How well do first-principles methods describe CoCO3 (R-3c)?

Heat capacity at 300 K
- calculated, r2SCAN+U: 78 J/(K mol CoCO3)
- experiment: 80.1 J/(mol K) (heat capacity, 298 K)

Néel temperature
- calculated, r2SCAN+U: 19 K
- experiment: 17.5 K (canted antiferromagnet with weak ferromagnetism, magnetization measurements)
- experiment: 18.1 K (canted, weak ferromagnet)

Volume
- calculated, rVV10: 9.5 Å³/atom
- calculated, r2SCAN+U: 9.37 Å³/atom
- calculated, RPBE: 10.02 Å³/atom
- calculated, HSE06: 9.4 Å³/atom
- calculated, r2SCAN: 9.25 Å³/atom
- calculated, LDA: 8.41 Å³/atom
- calculated, r2SCAN0: 9.21 Å³/atom
- calculated, revTPSS: 9.33 Å³/atom
- calculated, PBE0: 9.39 Å³/atom
- calculated, rev-vdW-DF2: 9.26 Å³/atom
- calculated, PBEsol: 9 Å³/atom
- calculated, PBE: 9.546 Å³/atom
- calculated, r2SCAN+U, at 300 K with vibrations: 9.5 Å³/atom
- calculated, r2SCANh: 9.24 Å³/atom
- experiment: 9.39 Å³/atom (diffraction)

Bulk modulus
- calculated, PBE0: 129 GPa
- calculated, r2SCAN0, Reuss's bound, as under hydrostatic pressure: 135 GPa
- calculated, PBE: 115.9 GPa
- calculated, HSE06: 128 GPa
- calculated, AM05, Reuss's bound, as under hydrostatic pressure: 125 GPa
- calculated, r2SCAN+D4, Reuss's bound, as under hydrostatic pressure: 133 GPa
- calculated, PBEsol: 128 GPa
- calculated, r2SCAN: 136 GPa
- calculated, B3LYP: 121 GPa
- calculated, RPBE, Reuss's bound, as under hydrostatic pressure: 94.5 GPa
- calculated, vdW-DF-cx: 131 GPa
- calculated, PET-OMat, Reuss's bound at 300 K, on a structure that the potential relaxed and DFT didn't: 106 GPa
- calculated, r2SCAN+D4: 139 GPa
- calculated, optB86b-vdW, Reuss's bound, as under hydrostatic pressure: 125 GPa
- experiment: 125 GPa

Formation energy
- calculated, r2SCAN+U+rVV10: -1.506 eV/atom
- calculated, PBEsol: -1.127 eV/atom
- calculated, HSE06: -1.534 eV/atom
- calculated, PBE: -1.086 eV/atom
- calculated, PBE0: -1.542 eV/atom
- calculated, LDA: -1.316 eV/atom
- calculated, rVV10: -1.244 eV/atom
- calculated, vdW-DF-cx: -1.145 eV/atom
- calculated, r2SCAN+D4: -1.411 eV/atom
- calculated, revTPSS: -1.115 eV/atom
- calculated, PET-OMATPES (a learned potential that was trained on r2SCAN), at its own relaxed structure and not DFT's: -1.339 eV/atom
- calculated, MS2: -1.28 eV/atom
- calculated, optB86b-vdW: -1.199 eV/atom
- calculated, r2SCAN: -1.383 eV/atom
- experiment: -722.7 kJ/mol, or -1.498 eV/atom (formation enthalpy, powder, 298 K, tabulated standard enthalpy of formation)
- experiment: -172.39 kcal/mol, or -1.4951 eV/atom (formation enthalpy, 298 K)

Density
- calculated, PBEsol: 4.383 g/cm³
- calculated, r2SCAN+U+rVV10: 4.27 g/cm³
- calculated, PBE: 4.138 g/cm³
- calculated, r2SCAN: 4.27 g/cm³
- calculated, r2SCAN+rVV10: 4.32 g/cm³
- calculated, r2SCAN+U: 4.22 g/cm³
- experiment: 4.13 g/cm³ (288 to 298 K)
- experiment: 4.1 g/cm³ (spherocobaltite)

Lattice constant c
- calculated, PBE: 15.04 Å
- calculated, vdW-DF-cx: 14.68 Å
- calculated, LDA: 14.2 Å
- calculated, rVV10: 14.91 Å
- calculated, rev-vdW-DF2: 14.78 Å
- calculated, PBEsol: 14.62 Å
- calculated, BLYP: 15.29 Å
- calculated, AM05: 14.71 Å
- calculated, optB86b-vdW: 14.72 Å
- calculated, r2SCAN+U: 14.86 Å
- calculated, r2SCAN0: 14.84 Å
- calculated, r2SCAN: 14.81 Å
- calculated, HSE06: 14.99 Å
- calculated, PBE0: 14.98 Å
- experiment: 14.955 Å (powder, X-ray diffraction)
- experiment: 14.958 Å (calcite type (cobalticalcite), 299 K, X-ray diffraction)
- experiment: 14.963 Å (calcite type)

Curie-Weiss temperature
- calculated, r2SCAN+U: -26 K
- experiment: -52 K

Lattice constant a
- calculated, PBE0: 4.659 Å
- calculated, BEEF-vdW: 4.723 Å
- calculated, rev-vdW-DF2: 4.659 Å
- calculated, r2SCAN+rVV10: 4.644 Å
- calculated, r2SCAN: 4.653 Å
- calculated, optB88-vdW: 4.676 Å
- calculated, PBE+U: 4.706 Å
- calculated, revTPSS: 4.675 Å
- calculated, HSE06: 4.66 Å
- calculated, HSEsol: 4.618 Å
- calculated, LDA: 4.528 Å
- calculated, PBE: 4.686 Å
- calculated, PBEsol: 4.616 Å
- calculated, r2SCANh: 4.647 Å
- experiment: 4.658 Å (calcite type (cobalticalcite), 299 K, X-ray diffraction)
- experiment: 4.68 Å (cobaltocalcite)
- experiment: 4.66 Å (calcite structure, powder, 300 K, energy-dispersive XRD)
- experiment: 4.662 Å (diffraction)